Task: estimate the r2SCAN+rVV10 result for Ba3O2 in I41md.
Answer: shear modulus 7 GPa and Young's modulus (Y) 19 GPa

Task: estimate the r2SCAN+rVV10 result for Ca₂TlCs₃Br₉ in P3̄m1.
Answer: energy above hull (E_hull) 51 meV atom⁻¹, cohesive energy (E_coh) 3.38 eV/atom, ρ 4.18 g/cm^3 and formation energy per atom including spin-orbit coupling -1.876 eV/atom

Q: What does DFT-r2SCAN give for Ga₉InAg₃ in C2/m?
A: The In-site V_zz is 6.58 ×10²¹ V/m², the indium electric field gradient (EFG) asymmetry parameter is 0.86, the magnitude of the In quadrupole coupling constant is 123 MHz and the highest NQR transition frequency for In is 19.2 MHz.

Q: What does r2SCAN-L give for Ag₂LiSi in Fm3̄m?
A: The computed E_g is 0.00 eV.

Task: estimate the r2SCAN with HSE06 band edges result for a crystalline TiAlC₂ gate on a-ZrO₂, interfacial oxygen 4.5 nm⁻² (remark: a learned potential made the glass; doubtful).
Answer: p-type SBH 4.197 eV

Task: estimate the DFT-r2SCAN result for Fe₈NbMg₃ in R3m.
Answer: density of states at the Fermi energy 0.65 per eV per atom

Task: estimate the DFT-r2SCAN result for Y2Ni4GeSi3 in P-4m2 (remark: metallic, and in good metals electrons carry most of the heat).
Answer: Pugh ratio (K/G) 2.06, longitudinal wave speed c_L 6.16 km/s, speed of sound (transverse waves) 3.35 km/s, Debye sound velocity v_D 3.73 km/s, T_D 451 K and minimum lattice thermal conductivity 1.2 W/m·K

Task: estimate the r2SCAN+U+rVV10 shifted to the HSE06 gap result for VCrRbI₆ in P312.
Answer: refractive index in the long-wavelength limit 2.11, ion-clamped dielectric constant 4.45, n at 589 nm 1.99, birefringence Δn at long wavelengths 0.126, 589 nm birefringence 0.166 and absorption threshold for vertical transitions at α = 1 μm⁻¹ 1.64 eV

Task: estimate the optB88-vdW result for L21 AlCu₂Hf.
Answer: V/N 15.1 Å3/atom

Q: What does DFT-HSE06 give for LiYSiO4 in P21/c?
A: The computed E_g is 6.98 eV.

Task: estimate the DFT-r2SCAN result for Mg2ZrCu in P4mm.
Answer: average Bader volume per Mg atom 12.4 Å^3, average Bader volume per Zr atom 26.9 Å^3 and average Bader volume per Cu atom 26.1 Å^3

Task: estimate the DFT-r2SCAN result for Al₂InAu₈ in C2/m.
Answer: density of states at the Fermi level with spin-orbit coupling 0.23 per eV per atom

Q: What does BEEF-vdW give for CoTlF₆ in R3̄ (remark: doubtful: it includes the strain energy of another functional's geometry)?
A: The ΔE_f is -1.81 eV/atom.

Task: estimate the DFT-HSE06 result for the (1 0 0) surface of Al₂TeSe₄ in I4/m (11.2 Å film).
Answer: E_vac − E_CBM 4.62 eV

Q: What does r2SCAN+rVV10, against HSE06's band edges give for P on Se's site in CdZn2Se3 in Cc?
A: The acceptor transition level relative to the valence band maximum is 0.56 eV, the depth of the deepest CTL from the closest band edge is 0.56 eV, the defect emission peak energy is 1.28 eV and the classical capture barrier height in the configuration coordinate diagram is 1.72 eV.

Task: estimate the r2SCAN+U result for K3PuF6 in P21/c.
Answer: magnetization M 0.50 μB/atom

Q: What does DFT-PBEsol give for beta-Ga₂O₃ (-2% biaxial strain in the (001) plane)?
A: The V/N is 10.3 Å3/atom.
When unstrained Ga2O3 (C2/m) is measured, the volume is 10.44 Å³/atom (273 K, diffraction).

Q: What does r2SCAN+rVV10 with HSE06 band edges give for Fm3̄m BaS(100) deposited on P6₃/mmc GaS(0001)?
A: The valence-band offset (BaS minus GaS) is 1.05 eV and the conduction-band offset (BaS minus GaS) is 1.84 eV.

Q: What does DFT-r2SCAN give for PtCa₂O₄ in Pbam (at 600 K)?
A: The κ-weighted median phonon group velocity for transport along the least conductive direction is 2.0 km/s and the median τ of heat-carrying phonons along the direction of lowest κ is 3.8 ps.

Q: What does rVV10 give for Zr₂SSeTe₂ in P3m1 (+1% uniaxial strain along [11-20], other dimensions held)?
A: The lowest zone-center optical phonon frequency (negative if imaginary) is 23.08 cm⁻¹.

Q: What does DFT-r2SCAN give for LiSi in I4₁/a?
A: The volume-specific absorption cross-section σ_abs/V of a small sphere in H₂O (400–700 nm) is 9.4 μm²/μm³ and the volume-specific absorption cross-section σ_abs/V of a small sphere in H₂O (700–1350 nm) is 1.7 μm²/μm³.

Q: What does r2SCAN+rVV10 give for Bi₂ErRb₃S₆ in C2/m?
A: The Rb 4p orbital occupancy per atom is 6.0, the rubidium 4p band centre (filled states only, valence band top at zero) is -10.47 eV, the Er 5d orbital occupancy per atom is 1.8, the Bi 6s orbital occupancy per atom is 2.0, the bismuth 6s band centre (filled states only, valence band top at zero) is -9.50 eV and the Bi 6p orbital occupancy per atom is 2.1.

Q: What does r2SCANh give for ZnBa₂N₂ in I4/mmm?
A: The computed E_g is 1.29 eV.

Task: estimate the r2SCAN+rVV10 result for NiTaTe₅ in Cmcm.
Answer: Ni phonon band center 200 cm⁻¹, Ta phonon band center 137 cm⁻¹ and Te phonon band center 112 cm⁻¹